{"compound": "HoPt₃", "space_group": "Pm3̄m", "method": "HSE06+D3", "E_form [eV atom⁻¹]": -1.22}
{"compound": "NiPtSi₂", "space_group": "P2₁/m", "system": "at 600 K", "method": "r²SCAN", "remark": "metallic, and in good metals electrons carry most of the heat; by r2SCAN, their part is 34 W/(m K) at 300 K; the lattice part leaves out scattering by electrons, so may be too high", "lattice thermal conductivity along the a axis [W/(m·K)]": 2.2, "lattice thermal conductivity along [010] [W/(m·K)]": 2.8, "LTC along the c-axis [W/(m·K)]": 3.1}
{"compound": "Zn₂NCl", "space_group": "Pna2₁", "method": "HSE", "Nv*K* for holes (HSE06)": 2.2, "minimum effective mass of holes over all directions at the HSE06 level [m_0]": 1.00, "mh* in the heaviest direction (HSE06) [m_0]": 6.60, "minimum same-k energy spacing between the topmost valence band and the next near the valence band maximum in HSE06 [eV]": 0.01, "assured p-type complexity factor at the HSE06 level": 2.2, "assured valence-band density of states effective mass at the HSE06 level [m_0]": 3.29}
{"compound": "CsYIn₂Br₆", "space_group": "R3", "method": "r2SCAN+rVV10", "electron density-of-states effective mass [m_0]": 3.5, "300 K effective density of conduction-band states NC [cm⁻³]": 1.6e+20, "energy offset of the second conduction band from the first [eV]": 0.17, "effective mass of a hole (m*h) [m_0]": 2.1, "hole DOS effective mass [m_0]": 1.9, "VB effective density of states at room temperature [cm⁻³]": 6.6e+19}
{"compound": "LuNb₃(PO₄)₆", "space_group": "R3", "method": "r²SCAN", "E_form [eV atom⁻¹]": -2.72}
{"compound": "stannite CCoTS", "method": "optB88-vdW", "V/N [Å³ per atom]": 19.7, "experiment": "volume = 19.63 Å³/atom (diffraction)"}
{"compound": "Fr₂RuO₂F₄", "space_group": "C2/m", "method": "r²SCAN", "NN Ru–O separation [Å]": 1.72, "NN Ru–F separation [Å]": 1.98, "NN Fr–F separation [Å]": 3.18}
{"compound": "tin(IV) sulfide", "space_group": "Fd3̄m", "system": "+2.4% shear strain between [001] and [110]", "method": "HSE", "theoretical band gap [eV]": 2.09, "experiment": "unstrained SnS2 (hexagonal, P-3m1): band gap = 2.3 eV"}
{"compound": "Ba2Sr3Sb3", "space_group": "P63/mcm", "method": "r2SCAN+rVV10", "total spin magnetic moment with spin-orbit coupling [μB per formula unit]": 0.87}
{"compound": "MgFe₄Rh₅", "space_group": "P4/mmm", "method": "r²SCAN", "ρλ figure of merit along the worst transport axis [×10⁻¹⁶ Ω m²]": 43.0, "current spin polarisation P [%]": 66}
{"compound": "MoPt₂Au", "space_group": "P4/mmm", "system": "on the lattice of MoPt2Cu", "method": "SevenNet-l3i5 (machine-learned potential)", "wavenumber of the lowest-lying optical phonon at the Brillouin zone centre (negative if imaginary) [cm⁻¹]": 80.73}
{"compound": "NaV₃Cl₈", "space_group": "R3̄m", "method": "r2SCAN+U+rVV10", "density of states at the Fermi level [per eV per atom]": 0.24}
{"compound": "Sc₃Al₂GaN₆", "space_group": "P3m1", "method": "HISS", "V/N [Å³ per atom]": 12.4}
{"compound": "C₁₃H₁₁ClO₄", "space_group": "P1̄", "method": "r2SCAN+rVV10", "theoretical band gap [eV]": 2.49}
{"compound": "Cs₂CaCd₂Se₄", "space_group": "C2/m", "method": "r2SCAN+rVV10", "absolute value of the nuclear quadrupole coupling constant of calcium [MHz]": 3.23, "highest-frequency Ca NQR line [MHz]": 0.689, "main component Vzz of the EFG tensor at Cd [×10²¹ V/m²]": -6.65, "Cd quadrupolar asymmetry parameter ηQ": 0.60}
{"compound": "barium metaniobate", "space_group": "C2/m", "method": "r²SCAN", "theoretical direct gap Eg^dir [eV]": 4.06, "experiment": "BaNb2O6 (C2221): band gap = 3.77 eV (powder, diffuse reflectance)"}
{"compound": "Ba₂Sr₅Zn", "space_group": "Pbam", "method": "r²SCAN", "saturation magnetization [T]": 0.022, "Fermi-level spin polarization [%]": -35}
{"compound": "Dy (0001) on V (111)", "method": "r2SCAN+rVV10", "work of interfacial separation [J/m^2]": 3.36, "shortest film–substrate distance [Å]": 2.63, "Φ(Dy) − Φ(V) [eV]": -0.580}
{"compound": "Sr₂IrAl₂", "space_group": "R3̄m", "method": "r²SCAN", "theoretical band gap [eV]": 0.00}
{"compound": "C₃H₁₁AlOSi", "space_group": "C2/c", "system": "electron transport", "method": "HSE06+SOC", "maximum power factor divided by relaxation time at room temperature [×10¹⁰ W/(m K² s)]": 4.8, "maximum power factor divided by relaxation time at 600 K [×10¹⁰ W/(m K² s)]": 10, "maximum power factor divided by relaxation time at 900 K [×10¹⁰ W/(m K² s)]": 13}
{"compound": "ScAlB2N4", "space_group": "Pm", "method": "PET-MAD-S 1.6 (machine-learned potential)", "frequency of the highest optical mode at Γ in the computed cell [cm⁻¹]": 1098}
{"compound": "CsSrMn₂I₈", "space_group": "P3̄", "method": "r2SCAN+U+rVV10", "main component Vzz of the EFG tensor at Cs [×10²¹ V/m²]": 0.16, "Cs quadrupolar asymmetry parameter ηQ": 0.00, "absolute value of the nuclear quadrupole coupling constant of cesium [MHz]": 0.013, "highest-frequency Cs NQR line [MHz]": 0.003, "main component Vzz of the EFG tensor at Sr [×10²¹ V/m²]": -1.75, "Sr quadrupolar asymmetry parameter ηQ": 0.00}
{"compound": "Ba₆La₂Fe₄O₁₅", "space_group": "Cc", "method": "r²SCAN", "T_ord (mean field) [K]": 326, "θCW [K]": -308}
{"compound": "Ba₈Mn₈O₂₃", "space_group": "Amm2", "method": "r2SCAN+U", "K0 [GPa]": 99}
{"compound": "Pb(SeO3)2", "space_group": "P21/c", "method": "r²SCAN", "hole effective mass at 6° from the a* axis [m_0]": 2.3, "hole effective mass along the b axis [m_0]": 2.4, "hole band mass in a direction inclined at 6° to [001] [m_0]": 4.5}
{"compound": "BiRhSe", "space_group": "P213", "system": "Rh vacancy, in the growth that favours it most", "method": "r2SCAN with HSE06 band edges", "remark": "further charges may be stable", "defect formation energy of the +3 charge state for EF at the valence band edge [eV]": 1.84, "defect formation energy of the +2 charge state for EF at the valence band edge [eV]": 1.88, "defect formation energy of the +1 charge state for EF at the valence band edge [eV]": 1.97, "defect formation energy of the 0 charge state for EF at the valence band edge [eV]": 1.76, "defect formation energy of the -1 charge state for EF at the valence band edge [eV]": 2.10, "defect formation energy of the -2 charge state for EF at the valence band edge [eV]": 2.57}
{"compound": "Hf2AuGa2", "space_group": "P4/mbm", "method": "r²SCAN", "density of states at the Fermi level [per eV per atom]": 0.25}
{"compound": "Na₃CaMg₃AlF₁₄", "space_group": "R3̄m", "method": "r2SCAN shifted to the HSE06 gap", "refractive index extrapolated to infinite wavelength": 1.37, "high-frequency dielectric constant ε∞": 1.87, "real part of the complex refractive index at 589 nm": 1.37, "double refraction at long wavelengths": 0.007, "optical anisotropy Δn (589 nm)": 0.007, "Abbe number (νd)": 120}
{"compound": "Mg2AgGa", "space_group": "P4/mmm", "method": "r²SCAN", "ε″ (interband, 3 eV)": 7.6, "ε″ (interband, 5 eV)": 1.8}
{"compound": "SrCuCmSe3", "space_group": "Cmcm", "method": "r2SCAN+rVV10", "effective mass of electrons [m_0]": 0.73}
{"compound": "Sr₃Au", "space_group": "Cmcm", "method": "r²SCAN", "V/N [Å³ per atom]": 41.5}
{"compound": "BaVAsO6", "space_group": "P312", "system": "(11-20) surface, 7.5 Å film", "method": "SCAN", "CBM depth below vacuum [eV]": 5.27}